First-principles data

Compound & Space group & Case & Theory & Remark & Result & measured \\
\hline
BaLa$_{2}$S$_{4}$ & I$\bar{4}$2d, no. 122 & - & DFT-HSE06 & - & electronic permittivity 6.26; refractive index 2.50; birefringence 0.026; reflectance below the gap 0.184; electronic polarisability 27.0 Å³ per formula unit & - \\
Cu$_{3}$S$_{8}$V$_{4}$ & Cm, no. 8 & - & DFT-r2SCAN & - & plasma frequency 0.48 eV; rms Fermi velocity 0.97 ×10⁵ m/s; resistivity times mean free path 229 ×10⁻¹⁶ Ω m²; lowest plasma frequency 0.40 eV; highest plasma frequency 0.61 eV; resistivity times mean free path along best axis 174 ×10⁻¹⁶ Ω m² & - \\
Al$_{2}$C$_{3}$N$_{3}$Ti$_{8}$ & P$\bar{3}$m1, no. 164 & - & DFT-r2SCAN & metallic, and in good metals electrons carry most of the heat & bulk over shear modulus 1.28; longitudinal sound speed 9.31 km/s; transverse sound speed 5.76 km/s; mean sound speed 6.35 km/s; Debye temperature 834 K; minimum lattice thermal conductivity 2.3 W/(m K) & - \\
CoCrO$_{6}$Y$_{2}$ & P2$_{1}$/c, no. 14 & - & r2SCAN+U & - & site moments (Co) 0.10 μB; site moments (Cr) 2.39 μB & - \\
Ir$_{3}$NiSb$_{8}$ & P2/m, no. 10 & - & DFT-r2SCAN & - & absorption of a small sphere in water (400 to 700 nm) 8.6 μm²/μm³; absorption of a small sphere in water (700 to 1350 nm) 5.5 μm²/μm³ & - \\
BaO$_{3}$Sr$_{3}$ & Imm2, no. 44 & -1% biaxial strain in the (001) plane & DFT-r2SCAN & - & calculated smallest direct gap 0.507 eV & - \\
NiAs-type chromium monoselenide & P6$_{3}$/mmc, no. 194 & - & r2SCAN+rVV10 & - & density 5.72 g/cm³; energy above competing phases 42 meV/atom; cohesive energy 3.91 eV/atom; states at Fermi level 0.31 per eV per atom & density = 6.1 g/cm³ (hexagonal, 298 K) \\
AuF$_{6}$Rb & R$\bar{3}$, no. 148 & +0.5% biaxial strain in the (0001) plane & DFT-HSE06 & - & lattice constant a 7.841 Å; lattice constant c 7.728 Å; density 4.800 g/cm³; shortest distance from Rb to its first shell of neighbours 3.054 Å; longest distance from Rb to its first shell of neighbours 3.130 Å & unstrained AuF6Rb (R-3): a = 7.638 Å (powder X-ray diffraction) \\
Pd2Sn3 & P-3m1 & on the lattice of Pd2Ga3 & DFT-r2SCAN & - & lowest optical phonon at the zone centre (negative if imaginary) 106.2 cm⁻¹ & - \\
3R-CuLaO$_{2}$ & - & - & HSE06+D3 & - & calculated least direct gap 3.97 eV; density 5.53 g/cm³; energy above competing phases 61 meV/atom & - \\
SrZnIn & C2/m & - & DFT-r2SCAN & - & density of states within about 0.4 eV of the Fermi level 0.470 states/eV per atom; highest zone-centre vibration of the computed cell 160.3 cm⁻¹ & - \\
Sc3Mg2Zn2 & C2/m & - & DFT-r2SCAN & - & unscreened plasma energy of free electrons 3.22 eV; least unscreened plasma energy over polarisations 2.77 eV; lowest plasmon 12.59 eV; plasmonic quality −ε1/ε2 at 633 nm 0.14; sunlight absorbed by an opaque piece 43 %; daylight through a 10 nm film 29 % & - \\
CsCuLu$_{2}$Se$_{3}$Te & Cmcm, no. 63 & - & DFT-HSE06 & - & calculated band gap 1.34 eV & - \\
GdKTe$_{2}$ & R$\bar{3}$m, no. 166 & - & r2SCAN+rVV10 and PBEsol & - & strongest infrared line 115 cm-1; strongest infrared line's intensity 435 km/mol; total infrared intensity 647 km/mol; highest polar longitudinal frequency 167 cm-1 & - \\
CrGeS$_{3}$ & P2$_{1}$/m, no. 11 & at 600 K & r2SCAN+rVV10 & - & lattice thermal conductivity (a) 4.2 W/(m K); lattice thermal conductivity (b) 6.3 W/(m K); lattice thermal conductivity (c) 0.69 W/(m K) & - \\
AgAsO$_{4}$Sr & Imma, no. 74 & - & DFT-r2SCAN & - & mean Bader basin volume (Ag) 18.7 Å³; mean Bader basin volume (Sr) 16.6 Å³; mean Bader basin volume (As) 7.9 Å³; mean Bader basin volume (O) 14.9 Å³ & - \\